Reported measurements

- B6PH10NO15 (P-1, 66 atoms per cell, 295 K, diffraction): conventional cell volume (lab-measured) 639.6 Å³
- NaTeF5 (Pnma, 28 atoms per cell, diffraction): conventional cell volume (lab-measured) 432.3 Å³
- Cu2CdGeTe4 (stannite, I-42m, 16 atoms per cell, 300 K): conventional cell volume (lab-measured) 446.3 Å³
- La2I5 (P21/m, 14 atoms per cell, 293 K, diffraction): conventional cell volume (lab-measured) 553.3 Å³
- MgCO3 (magnesite, R-3c, hexagonal axes, Z = 6): conventional cell volume (lab-measured) 282.8 Å³
- K3Bi (DO18, P63/mmc, 8 atoms per cell): conventional cell volume (lab-measured) 363.4 Å³
- Ba3Dy4O9 (R3, hexagonal axes, 48 atoms per cell, diffraction): conventional cell volume (lab-measured) 822.5 Å³
- Sm3Si2Ir2 (Cmcm, Z = 4, diffraction): conventional cell volume (lab-measured) 576.1 Å³